r2SCAN predicts that VP (vanadium phosphide) (space group I4₁md, No. 109) (remark: metallic, and in good metals electrons carry most of the heat) has a bulk over shear modulus of 1.57, a longitudinal sound speed of 8.19 km/s, a transverse sound speed of 4.81 km/s, a mean sound speed of 5.33 km/s, a Debye temperature of 672 K and a minimum lattice thermal conductivity of 1.8 W/(m K).
r2SCAN shifted to the HSE06 gap gives SrSbAsO₆ (space group P312, No. 149) an onset of direct absorption at 1 per μm of 5.50 eV, a calculated onset above band gap of 0.45 eV, an onset of direct absorption at 10 per μm of 5.97 eV, a direct absorption at 589 nm of 0.00 per μm and an efficiency of an ideal solar cell 0.5 μm thick by direct absorption of 0.0 %.
r2SCAN+rVV10 gives La₂Ge₂Bi (space group P4/mbm, No. 127) a states at Fermi level with spin-orbit coupling of 0.50 per eV per atom.
r2SCAN+D3(BJ) predicts that CuAu₂(10-10) (space group P-62m, No. 189) (19.5-Å-thick slab) has a surface energy of 1.6 J/m2.
r2SCAN+rVV10 gives PuHgTl₂Cl₆ (space group R3, No. 146) a magnetic moment of 0.4 μB/atom.
a hydrogen-like model (on r2SCAN+rVV10's band mass) gives the Hᵢ defect in Sn₅MgSi₄Se₁₂ (space group P312, No. 149) (remark: a hydrogen-like estimate) a defect's acceptor level, above the valence-band top of 0.00 eV and a defect's deepest level, from the nearer band edge of 0.00 eV.
r2SCAN gives In3O3N (space group R-3m) an electrons per atom (filled shells, In 5s) of 0.6, a band centre from the valence band top (filled shells, In 5s) of -5.08 eV, an electrons per atom (filled shells, In 5p) of 0.8, a band centre from the valence band top (filled shells, In 5p) of -3.42 eV, an electrons per atom (filled shells, O 2p) of 4.9 and a band centre from the valence band top (filled shells, O 2p) of -2.94 eV.
r2SCAN+rVV10 predicts that CuAl₂(101) on a cubic TaN(100) substrate has a work of separation of 1.82 J/m², a shortest distance across of 1.96 Å and a contact potential of 1.57 eV.
r2SCAN+rVV10 shifted to the HSE06 gap predicts that ordered Cs₀.₅Rb₀.₅H (space group P4/mmm, No. 123) has a refractive index at 589 nm (across c) of 1.72 and a refractive index at 589 nm (along c) of 1.71.
HSE06 + spin-orbit coupling gives Mg₂Ba₃Sb₄ (space group C2/m, No. 12) a undoped conductivity over relaxation time (third, 300 K) of 0.39 ×10¹⁸ per Ω m s, a undoped conductivity over relaxation time (third, 600 K) of 0.56 ×10¹⁸ per Ω m s and a undoped conductivity over relaxation time (third, 900 K) of 0.73 ×10¹⁸ per Ω m s.
SCAN predicts that CSi₄ (space group R-3m, No. 166) has a density of states within about 0.2 eV of the Fermi level of 0.111 states/eV per atom.
HSE06 predicts that Ca₂PbO₄ (calcium plumbate) (space group Pbam, No. 55) has a calculated band gap of 2.8 eV. Measurements on it find a band gap of 2.94 eV (orthorhombic, powder).